Formula & Space group & System & Functional & Predicted lowest Ce³⁺ 4f → 5d excitation energy [eV] \\
\hline
Gd₆Al₉SiO₂₃N & No. 5 & site: Gd1 & PBEsol ΔSCF, scaled to measurement & 2.13 \\